{"compound": "γ-PdCl2", "space_group": "P21/c", "method": "a learned potential, harmonic, at constant volume, on a structure that the potential relaxed and DFT didn't", "harmonic heat capacity at 298 K by a learned potential [J/(mol K)]": 67.8, "measured": "PdCl2 (phase not stated): heat capacity = 75.3 J/(mol K) (298.15 K)"}
{"compound": "MoSb (molybdenum antimonide)", "space_group": "P6̄m2, no. 187", "method": "DFT (PBEsol)", "frequency of the lowest Γ-point optical mode (negative values denote imaginary frequencies) [cm^-1]": 236.0, "directionally averaged linear coefficient of thermal expansion (CTE) at 300 K [10⁻⁶/K]": 5.606, "mean Gruneisen parameter ⟨γ⟩ (300 K)": 1.223, "isobaric heat capacity at 300 K [J/(mol K)]": 47.86, "entropy (298.15 K) [J/(mol K)]": 65.02}
{"compound": "VRuSi (vanadium ruthenium silicide)", "space_group": "F4̄3m, no. 216", "method": "DFT (PBEsol)", "frequency of the lowest Γ-point optical mode (negative values denote imaginary frequencies) [cm^-1]": 211.2, "directionally averaged linear coefficient of thermal expansion (CTE) at 300 K [10⁻⁶/K]": 6.458, "mean Gruneisen parameter ⟨γ⟩ (300 K)": 1.493, "isobaric heat capacity at 300 K [J/(mol K)]": 71.10, "entropy (298.15 K) [J/(mol K)]": 84.78}
{"compound": "Pd₃HgTlSe₂ (palladium mercury thallium selenide)", "space_group": "R3̄m, no. 166", "method": "PBEsol, quasi-harmonic to first order, at constant pressure", "heat capacity at constant pressure at 300 K by PBEsol [J/(mol K)]": 175.0}
{"compound": "K₆HgSe₄ (potassium mercury selenide)", "space_group": "P6₃mc, no. 186", "method": "r2SCAN+rVV10, harmonic", "vibrational contribution to the entropy at 298 K using the r²SCAN functional [J/(mol K)]": 494, "r2SCAN frequency of the softest cell-doubling mode (imaginary shown as negative) [cm^-1]": 24, "highest optical phonon frequency at the Gamma point calculated with r2SCAN without LO/TO splitting [cm^-1]": 169, "r²SCAN mean phonon frequency [cm^-1]": 104, "zero-point energy (r2SCAN) [meV/atom]": 19.4, "upper bound over lower bound of the lowest forbidden phonon frequency range (DFT-r2SCAN, 1 if there is none)": 1}
{"compound": "rock-salt CsCl", "method": "PET-OMAD-S (machine-learned potential)", "directionally averaged linear coefficient of thermal expansion (CTE) at 300 K [10⁻⁶/K]": 43.49, "mean Gruneisen parameter ⟨γ⟩ (300 K)": 1.862, "isobaric heat capacity at 300 K [J/(mol K)]": 52.82, "entropy (298.15 K) [J/(mol K)]": 105.54, "measured": "CsCl (CsCl structure, Pm-3m): heat capacity = 52.46 J/(mol K) (299 K); CsCl (Pm-3m): linear thermal expansion coefficient = 50 10⁻⁶/K (298 K), Grüneisen parameter = 1.97 (at normal volume (V/V0 = 1)); CsCl (cubic, Pm-3m): standard entropy = 101.2 J/(mol K) (298 K)"}
{"compound": "intermetallic Li₂AgIn", "space_group": "F4̄3m, no. 216", "method": "DFT (PBEsol)", "frequency of the lowest Γ-point optical mode (negative values denote imaginary frequencies) [cm^-1]": 127.0, "directionally averaged linear coefficient of thermal expansion (CTE) at 300 K [10⁻⁶/K]": 22.56, "mean Gruneisen parameter ⟨γ⟩ (300 K)": 1.546, "isobaric heat capacity at 300 K [J/(mol K)]": 94.84, "entropy (298.15 K) [J/(mol K)]": 133.12}
{"compound": "intermetallic BaRu₄Sn₂", "space_group": "I4/mcm, no. 140", "system": "element: Sn", "method": "PET-MAD, harmonic, at constant volume, on a structure that the potential relaxed and DFT didn't", "harmonic heat capacity at 298 K by a learned potential [J/(mol K)]": 168.0}
{"compound": "Cs₃LaF₆ (cesium lanthanum fluoride)", "space_group": "R3̄, no. 148", "method": "PBEsol, harmonic", "upper bound over lower bound of the lowest phononic bandgap from DFT-PBEsol (taken as 1 without a gap)": 1.57, "PBEsol zero-point energy [meV/atom]": 26.0, "harmonic lattice entropy at 298 K from PBEsol phonons [J/(mol K)]": 434, "harmonic Cv(298 K) from PBEsol [J/(mol K)]": 236}
{"compound": "ZnBe2N2", "space_group": "P-3m1", "method": "r2SCAN, harmonic", "upper bound over lower bound of the lowest forbidden phonon frequency range (DFT-r2SCAN, 1 if there is none)": 1, "zero-point energy (r2SCAN) [meV/atom]": 92.5, "vibrational contribution to the entropy at 298 K using the r²SCAN functional [J/(mol K)]": 65.5, "CV(298 K) from r2SCAN harmonic phonons [J/(mol K)]": 78.0}
{"compound": "NaLiSO4", "space_group": "I-4", "method": "PBEsol, harmonic", "upper bound over lower bound of the lowest phononic bandgap from DFT-PBEsol (taken as 1 without a gap)": 1.5, "PBEsol zero-point energy [meV/atom]": 84.8, "harmonic lattice entropy at 298 K from PBEsol phonons [J/(mol K)]": 141.4}
{"compound": "ordered Na₁.₂₅Li₀.₇₅Te", "space_group": "P4̄3m, no. 215", "method": "DFT-LDA", "average ε∞": 4.609, "directionally averaged linear coefficient of thermal expansion (CTE) at 300 K [10⁻⁶/K]": 25.06, "mean Gruneisen parameter ⟨γ⟩ (300 K)": 1.304, "isobaric heat capacity at 300 K [J/(mol K)]": 73.11, "entropy (298.15 K) [J/(mol K)]": 111.18, "polarization-averaged long-wavelength refractive index": 2.147}
{"compound": "NaYSe₂ (sodium yttrium selenide)", "space_group": "R3̄m, no. 166", "method": "PET-OMAD-S (machine-learned potential)", "frequency of the lowest Γ-point optical mode (negative values denote imaginary frequencies) [cm^-1]": 117.5, "directionally averaged linear coefficient of thermal expansion (CTE) at 300 K [10⁻⁶/K]": 25.43, "basal-plane linear expansion coefficient α⊥ at 300 K [10⁻⁶/K]": 7.755, "linear thermal expansivity along c at 300 K [10⁻⁶/K]": 60.77, "mean Gruneisen parameter ⟨γ⟩ (300 K)": 1.790, "isobaric heat capacity at 300 K [J/(mol K)]": 100.08}
{"compound": "LiBaSb (lithium barium antimonide)", "space_group": "P6₃/mmc, no. 194", "system": "element: Ba", "method": "r2SCAN+rVV10, harmonic, at constant volume", "CV(298 K) from r2SCAN harmonic phonons [J/(mol K)]": 70.2}
{"compound": "rock-salt LaP", "method": "DFT (PBEsol)", "directionally averaged linear coefficient of thermal expansion (CTE) at 300 K [10⁻⁶/K]": 8.996, "mean Gruneisen parameter ⟨γ⟩ (300 K)": 1.442, "isobaric heat capacity at 300 K [J/(mol K)]": 47.54, "entropy (298.15 K) [J/(mol K)]": 66.24, "measured": "heat capacity = 44.36 J/(mol K) (single crystal, 300 K, relaxation calorimetry)"}
{"compound": "rock-salt LiF", "method": "PET-OMAD-S (machine-learned potential)", "directionally averaged linear coefficient of thermal expansion (CTE) at 300 K [10⁻⁶/K]": 33.31, "mean Gruneisen parameter ⟨γ⟩ (300 K)": 1.881, "isobaric heat capacity at 300 K [J/(mol K)]": 42.98, "entropy (298.15 K) [J/(mol K)]": 36.14, "measured": "linear thermal expansion coefficient = 36 10⁻⁶/K, Grüneisen parameter = 1.64 (rock-salt, thermodynamic, from thermal expansion, compressibility and specific heat), heat capacity = 41.6 J/(mol K) (298 K), standard entropy = 36 J/(mol K) (cubic)"}